DFT results

compound, space group, case, functional, remark, result, experiment
monoclinic TiSrGeO₅, "Cc, No. 9", -, r2SCAN, -, crystallographic density Dx 4.68 g/cm3; energy above the convex hull of competing phases -19 meV/atom; cohesive energy (E_coh) 5.93 eV/atom, -
rhombohedral NbKO₃, "R3m, No. 160", -1.5% (0001) biaxial strain, PBE, -, cell volume per atom 13.0 Å³/atom, unstrained NbKO3 (P4mm): volume = 12.98 Å³/atom (diffraction)
monoclinic RbHClF, "Cm, No. 8", -, PBEsol, -, cell volume per atom 24.5 Å³/atom, -
tetragonal TaFeMnO₆, "P4̄2₁m, No. 113", -, r2SCAN, -, cell volume per atom 10.4 Å³/atom, -
trigonal LaCaLiCl₆, "P3, No. 143", -, HSE06, -, "computed smallest direct band-gap energy Eg,dir 6.00 eV", -
tetragonal Cd₂SiS₄, "I4̄, No. 82", -, r2SCAN, -, net spin moment 0.00 μB per atom, -
Pd3Po2, R32, -, r2SCAN, -, photon-energy span of the hyperbolic band 0.00 eV; chroma 12; L* colour parameter 81; a* (redness/greenness) -1; colour coordinate b* 12; minimum plasma frequency over polarization directions 3.54 eV, -
TlPb2S2Cl, Cmme, -, r²SCAN+rVV10, -, net spin moment 0.00 μB per atom, -
orthorhombic OsLi₃O₄, "Cmmm, No. 65", -, r2SCAN, -, max. atomic moment 0.77 μ_B; μ_0M_s 0.00 T; magnitude of the spin polarization at the Fermi level 0.0 %; ferromagnetic stabilization energy relative to the lowest competing magnetic order -13 meV per magnetic atom, -
cubic BN, -, -1.5% [110] uniaxial strain, mBJ, -, computed bandgap 5.66 eV, "unstrained BN (cubic, F-43m): band gap = 6.4 eV"
cubic BePd, "Pm3̄m, No. 221", in the unit cell of PdCu, PBE, -, density of states N(E) averaged over approximately EF ± 0.2 eV 0.484 states/eV per atom; mean carrier speed at the Fermi energy 6.066 10⁵ m/s, -
hexagonal RhThAs, "P6₃mc, No. 186", -, PBE, -, cell volume per atom 21.0 Å³/atom, -
cubic AlLiSi, "F4̄3m, No. 216", P = 2.5 GPa, PBEsol, -, lowest zone-center optical phonon frequency (negative if imaginary) 364.2 1/cm, -
Li8Se3O, Pm-3m, -, PBE, -, static dielectric constant ε0 25.8, -
MgIn2S4, Fd-3m, -, r2SCAN, without LO-TO splitting, highest Γ-point phonon frequency 354 1/cm, -
monoclinic NbOBr₂, "C2/m, No. 12", "gap: HSE06, wavelength: 589, thickness: 500", r²SCAN with independent particles and HSE06's gap, -, absorption coefficient at 589 nm 1.14 per μm; maximum theoretical power conversion efficiency (PCE) of a solar absorber layer 500 nm thick 9.9 %; ε∞ (IPA) 5.73, -